Computed values

According to r2SCAN+rVV10 with HSE06 band edges, a Mg antisite on the Ba site in Bi2Mg2Ba (space group P-3m1) (in the growth regime where the defect forms most readily) has a defect formation energy at the valence band maximum (q = 0) of 0.49 eV.
According to DFT (r2SCAN), the TiLiO2 (1 0 0) surface (space group I41/amd) has a surface formation energy of 1.10 J/m2.
At the DFT (r2SCAN) level, Rh7Ge (space group Fm-3m) shows a mean Bader basin volume V_Bader of Rh of 14.0 Å3 and a mean Bader basin volume V_Bader of Ge of 12.1 Å3.
At the DFT (r2SCAN) level, filled skutterudite Fe4PrAs12 shows a mean atomic volume of 16.9 A^3/atom.
According to r2SCAN+rVV10, a ZnGa2O4(100) (Fd-3m)/HfO2(001) (P42/nmc) junction has a W_sep of 2.50 J/m2, a smallest cross-interface atomic separation of 1.90 Å and an interface dipole potential of 0.61 eV.
According to r2SCAN with HSE06 band edges, a N-on-Se substitution in sulvanite-type copper vanadium selenide (remark: further charges may be stable) has a number of unpaired electrons in the +1 charge state of 2 and a number of unpaired electrons in the -1 charge state of 0.00.
According to r2SCAN+rVV10, Pd3NiZr4P4 (space group Fmm2) has a density ρ of 6.305 g/cm^3, a mean nearest-neighbour distance of 2.442 Å, a unit-cell parameter a of 6.860 Å, a b lattice parameter of 7.177 Å, a c lattice constant of 18.54 Å and a mean first-shell distance at the P site of 2.368 Å.
According to r2SCAN+U, IrPtMnO6 (space group P-31c) has a manganese 3d density of states at the Fermi energy per eV per manganese atom of 0.33, a platinum 5d density of states at the Fermi energy per eV per platinum atom of 0.33, an iridium 5d density of states at the Fermi energy per eV per iridium atom of 0.46 and an oxygen 2p density of states at the Fermi energy per eV per oxygen atom of 0.19.
According to r2SCAN+rVV10 and r2SCAN, Ga2Te3 (space group Imm2) has a band center of the strongest IR absorption of 171 cm^-1, a highest infrared intensity among the vibrational modes of 284 km/mol, a total intensity of the IR-active modes of 823 km/mol and a max. polar LO freq. of 241 cm^-1.
According to hybrid DFT (HSE06), MgNiTh2N4 (space group Pmm2) has a frequency of the lowest Γ-point optical mode (negative values denote imaginary frequencies) of 49.37 cm^-1.
At the PBE0 level, Ca16PbSi7O32 (space group Pm) shows a net magnetization of 0.00 μB/atom.
According to PET-OMAD-S (machine-learned potential), GaInSe2 (space group R-3m) has a Hill-averaged shear modulus G_H of 20.80 GPa, a Young's modulus (Voigt–Reuss–Hill average) of 54.93 GPa, an elastic modulus C11 of 79.97 GPa, an elastic modulus C12 of 37.39 GPa, an elastic modulus C13 of 38.55 GPa and an elastic modulus C33 of 71.29 GPa.
According to DFT (r2SCAN), Pd5CrSb (space group P4/mmm) has a maximum sphere-projected spin moment of 3.53 Bohr magnetons.
According to DFT (r2SCAN), NbLa6O12 (space group R-3) has a La-projected mean phonon frequency of 121 cm^-1, a Nb-projected mean phonon frequency of 203 cm^-1 and an O-projected mean phonon frequency of 332 cm^-1.
According to DFT (r2SCAN), the CoFe5 (1 1 0) surface (space group P4/mmm) has a surface formation energy of 2.62 J/m2.
According to r2SCAN+rVV10, the CuSbS3 (11-20) surface (space group R-3) (S termination above 2 S and Cu2Sb2, from the bulk band edges) has a valence band maximum below the vacuum level of 5.81 eV.
At the a hybrid's calculation of manganese's light (HSE06 ΔSCF on r2SCAN+U's structure, scaled to measurement) level, orthorhombic CaTiO3 (space group Pnma) (ion: Mn2+, site: Ca) shows a Mn²⁺ photoluminescence (PL) energy of 2.018 eV.
According to DFT (r2SCAN), teepleite (Na2BO4H4Cl) has a static dielectric constant ε_0 of 4.8.
At the DFT (r2SCAN) level, a Gd-on-Zr substitution in amorphous Zr33.33O66.67 (site average) (remark: the same calculation in HSE06 failed its lab check; a learned potential made the glass) shows a (1-/0) thermodynamic transition level above the valence band edge of 0.34 eV.
According to DFT (r2SCAN), Ga2CaBa2 (space group R-3m) has a 400–700 nm absorption cross section per volume of a sphere in water in the small-particle limit of 18 μm²/μm³ and a 700–1350 nm absorption cross section per volume of a sphere in water in the small-particle limit of 5.8 μm²/μm³.
At the r2SCAN+rVV10 level, C12H26N8O10Pt (space group P-1) shows a shear modulus μ of 8.0 GPa, a modulus of elasticity of 20.6 GPa, a Poisson's ratio of 0.30, a density ρ of 2.10 g/cm^3, a B of 15.1 GPa and a universal anisotropy index (5G_V/G_R + K_V/K_R − 6) of 2.4.
At the r2SCAN+rVV10 level, Sn4Te3Se (space group P2/c) shows a mean Bader basin volume V_Bader of Sn of 25.3 Å3, a mean Bader basin volume V_Bader of Te of 37.1 Å3 and a mean Bader basin volume V_Bader of Se of 31.2 Å3.
At the r2SCAN+rVV10 level, CrBaTe3 (space group Pbcm) shows a DOS at E_F with SOC of 0.21 per eV per atom.
At the DFT (r2SCAN) level, zinc replacing gallium at the HfN(111)-on-GaN(0001) interface (impurity sheet density 2.85×10¹⁴ cm⁻²) (remark: another sort of site lies lower; the cell has a built-in field; a lone dopant may differ; an idealized interface; this method failed its lab check on Si and Ge) shows an electron SBH of 1.47 eV and a Schottky barrier height for holes of 0.88 eV.